Formula; Symmetry; System; Theory; Remark; Result; experimental value
Tl2ZrS3; P21/m, monoclinic; hole transport; HSE06 + spin-orbit coupling; -; "thermopower at 300 K for a doping level of 1e+18 cm⁻³ 413 uV/K; thermopower at 300 K for a doping level of 1e+19 cm⁻³ 220 uV/K; thermopower at 300 K for a doping level of 1e+20 cm⁻³ 71 uV/K; thermopower at 300 K for a doping level of 1e+21 cm⁻³ 19 uV/K"; -
BaYBr5; C2/c, monoclinic; -; r²SCAN+rVV10; -; "formation energy relative to the convex hull 85 meV atom⁻¹; cohesive energy (E_coh) 4.22 eV atom⁻¹; D_calc 4.26 g/cm^3"; -
Nb2O3; C2/c, monoclinic; hole transport; HSE06 + spin-orbit coupling; -; "peak τ-scaled power factor σS²/τ at 300 K 0.0079 ×10¹⁰ W/(m K² s); peak τ-scaled power factor σS²/τ at 600 K 0.0011 ×10¹⁰ W/(m K² s); peak τ-scaled power factor σS²/τ at 900 K 0.017 ×10¹⁰ W/(m K² s)"; -
Sr2PtH6; Cmce; (110) surface, 10.3 Å film; vdW-DF2; doubtful: it includes the strain energy of another functional's geometry; surface energy γ 0.62 J/m2; -
TaSi2 on 6H-SiC(000-1); -; -; r²SCAN with HSE06 band edges; this method failed its lab check; "Schottky barrier Φn 1.06 eV; Schottky barrier Φp 1.85 eV"; TaSi2 on SiC (6H): Schottky barrier for electrons 1.2 eV ((0001) face, n-type, Si-face, as-deposited contact)
GdMgPt; P-62m, hexagonal; -; r²SCAN; -; "μ_0M_s 1.36 T; spin polarization at the Fermi level 27 %"; net moment 2.41 μB/atom
Ag8Zn; I4/mmm; -; r²SCAN; -; worst-axis ρ0λ 9.74 ×10⁻¹⁶ Ω m²; -
PtAlO4; I41md; at 600 K; r²SCAN; -; "lattice thermal conductivity (kL) 17 W/m-K; κL (isotopically pure) 17 W/m-K; polycrystalline lattice thermal conductivity (100 nm grain size) 9.8 W/m-K; lattice heat diffusivity 4.4 mm²/s; constant-volume heat capacity 3.77 MJ/(m³ K); heat-capacity-weighted mean anharmonic linewidth relative to frequency (%) 1.4"; -
Zr2IrCo3; R-3m, rhombohedral; -; HISS; without LO-TO splitting; highest Γ-point phonon frequency 320 cm⁻¹; -
InTe(100) [Fm-3m]/CuGaO2(01-12) [R-3m]; -; -; r²SCAN+rVV10; -; "shortest film–substrate distance 2.98 Å; interfacial dipole shift -0.135 eV"; -
YbMnF6; P-1; -; r²SCAN+U; -; "formation energy relative to the convex hull 51 meV atom⁻¹; D_calc 4.71 g/cm^3; formation energy with SOC -3.419 eV atom⁻¹"; -
Sb3AsS6; Pmc21, orthorhombic; -; r²SCAN+rVV10; -; "electric field gradient Vzz at As -14.3 ×10²¹ V/m²; EFG asymmetry (As) 0.02; As NQCC (absolute value) 108 MHz; position of the highest-frequency peak in the arsenic NQR spectrum 53.9 MHz"; -